The ionization energy of the plutonium (Pu) atom is 6.03 eV.

What is the ionization energy of americium (Am)? It is 5.97 eV.

Tables give the ionization energy of Cm as 5.99 eV.

Bk's ionization energy is 6.20 eV.

The measured ionization energy of Cf is 6.28 eV.

The element Es has an ionization energy of 6.37 eV.

The measured ionization energy of No is 6.63 eV.

In the gas phase, Lr has an ionization energy of 4.96 eV as a free atom.